Simulation summary

Task: estimate the EAM (force field) result for Co4 Fe3 Ni5 (Pmm2) ((001) biaxial strain, ε = +1%).
Answer: volume 11.2 Å³ per atom

Q: What does r2SCAN+rVV10 with HSE06 band edges give for a NiSi(001) (Pnma)/InPO4(011) (Cmcm) Schottky contact (remark: this method failed a lab check: a barrier's change between two metals on one substrate)?
A: The electron barrier height is 1.73 eV and the hole barrier height is 2.80 eV.

Q: What does DFT-HSE06 give for Cu2 S4 Si1 Sr1 (I-42m)?
A: The theoretical bandgap is 2.55 eV.
In the lab, Cu2 S4 Si1 Sr1 (trigonal) shows a band gap of 3.4 eV.

Task: estimate the DFT-PBEsol result for N5 Ta4 W1 (P-6m2).
Answer: frequency of the lowest Γ-point optical mode (negative values denote imaginary frequencies) 82.34 1/cm

Q: What does DFT-r2SCAN give for Cs2 Eu1 O12 P4 (I-4)?
A: The Cs-site Vzz is -8.26 ×10²¹ V/m², the EFG asymmetry (Cs) is 0.21, the absolute value of the nuclear quadrupole coupling constant of cesium is 0.685 MHz, the highest Cs NQR frequency is 0.146 MHz, the Eu-site Vzz is -5.57 ×10²¹ V/m² and the EFG asymmetry (Eu) is 0.00.

Task: estimate the DFT-PBEsol result for Ru1 Zn3 (I4/mmm).
Answer: a 3.720 Å, c lattice constant 15.33 Å, density ρ 9.301 g cm⁻³, mean nearest-neighbor separation 2.608 Å and mean interatomic distance between ruthenium and its 12 nearest neighbouring atoms 2.660 Å
In experiments on Ru1 Zn3 (I4/mmm), a = 3.768, c = 15.548 Å (293 K, diffraction).

Task: estimate the DFT-r2SCAN result for B6 Co12 Zr1 (R-3m).
Answer: magnetization 0.60 T and spin polarization P at the Fermi energy -30 %

Q: What does DFT-r2SCAN give for Zr2SbAs (R3m)?
A: The 4d-projected electron count per Zr site in the occupied bands is 3.1, the centroid of the occupied Zr 4d PDOS (EF = 0) is -2.72 eV, the 5s-projected electron count per Sb site in the occupied bands is 1.5, the centroid of the occupied Sb 5s PDOS (EF = 0) is -9.80 eV, the 5p-projected electron count per Sb site in the occupied bands is 3.6 and the centroid of the occupied Sb 5p PDOS (EF = 0) is -3.01 eV.

Task: estimate the DFT-r2SCAN result for Mg1 Rh1 Sn3 (C2/m).
Answer: ωp 3.48 eV, root mean square (RMS) electron velocity on the Fermi surface 5.86 ×10⁵ m/s, ρλ 25.4 ×10⁻¹⁶ Ω m², plasma frequency along the direction where it is lowest 3.10 eV, largest principal plasma frequency 3.69 eV and resistivity scaling figure of merit ρλ for the best axis 22.1 ×10⁻¹⁶ Ω m²

Task: estimate the DFT-r2SCAN result for the (10-2) surface of Ta2S3 (P21/m) (ending in S over Ta (out of TaS) and S).
Answer: vacuum work function 4.90 eV

Task: estimate the DFT-HSE06 result for the (10-10) surface of SrRhTeO6 (P-31c) (ending in Te (out of RhTe) over half a plane of O, half a plane of O, Rh (out of RhTe) and Sr2O4, from the bulk band edges).
Answer: surface electron affinity χ 5.40 eV

Q: What does DFT-r2SCAN give for Sr2RhPdAl4 (Amm2)?
A: The real part of the dielectric function at 633 nm is -5.6 and the imaginary part of the relative permittivity at 633 nm is 8.4.

Task: estimate the r2SCAN+rVV10 result for C13H14Br2Ti (C2/c).
Answer: energy separation between the two highest valence bands 0.05 eV

Task: estimate the r2SCAN+U+rVV10 result for the (20-1) MnC2O4·2H2O surface (C2/c) (terminated by MnC2O4 over 2 H, from the bulk band edges).
Answer: surface electron affinity χ 3.05 eV

Task: estimate the DFT-r2SCAN result for the (101) Cu2 Dy1 Ge2 surface (I4/mmm) (terminated by a half-occupied layer of Dy over Cu).
Answer: γ_surf 1.42 J/m2

Task: estimate the HSEsol result for tetragonal SrCuO2 (uniaxial strain ∥ [100]: +2.25%).
Answer: frequency of the lowest Γ-point optical mode (negative values denote imaginary frequencies) 154.6 1/cm

Q: What does PBEsol+DMFT give for a neutral Ni vacancy in Fe6 Ga1 N2 Ni1 (Fm-3m) (40-atom host supercell)?
A: The max. long-lived d moment (PM state) is 1.646 μB and the largest instantaneous d-electron local moment is 2.286 μB.

Task: estimate the DFT-r2SCAN result for α-Si3N4.
Answer: shear modulus G 145 GPa and Young modulus 362 GPa
In the lab, Si3N4 (P31c) shows a Young's modulus of 320 GPa (α, ceramic). In the lab, Si3N4 (phase not stated) shows a shear modulus of 123 GPa.

Task: estimate the r2SCAN+rVV10 result for CaF2(111) (Fm-3m) grown on La2SiO5(010) (P21/c).
Answer: interface separation energy 0.67 J/m2, shortest interatomic distance across the interface 2.19 Å and interfacial dipole -0.04 eV

Task: estimate the DFT-r2SCAN result for Ag3 P6 Si3 Sn2 (I-43m).
Answer: volume 20.1 Å³ per atom
Experimentally, it has a volume of 19.60 Å³/atom (diffraction).

Q: What does v2-sregTM give for Ag1 Ti2 (Fmmm)?
A: The DOS within ~0.4 eV of EF is 0.769 states/eV per atom.

Q: What does r2SCAN+rVV10 give for C4 Co1 Li1 N4 S4 (P2/m)?
A: The E_f is 0.03 eV per atom.

Task: estimate the DFT-r2SCAN result for Ag3 Mg4 Pt1 (P4/mmm).
Answer: PDOS(EF) of platinum 5d orbitals per eV per atom of Pt 0.19 and PDOS(EF) of silver 4d orbitals per eV per atom of Ag 0.028

Task: estimate the DFT-r2SCAN result for Mg3Hf2ZrN6 (C2/m).
Answer: 5d-projected electron count per Hf site in the occupied bands 2.1, occupied Hf 5d band center relative to the valence band maximum -3.27 eV, 4d-projected electron count per Zr site in the occupied bands 2.1, occupied Zr 4d band center relative to the valence band maximum -3.25 eV, 2p-projected electron count per N site in the occupied bands 4.5 and occupied N 2p band center relative to the valence band maximum -2.47 eV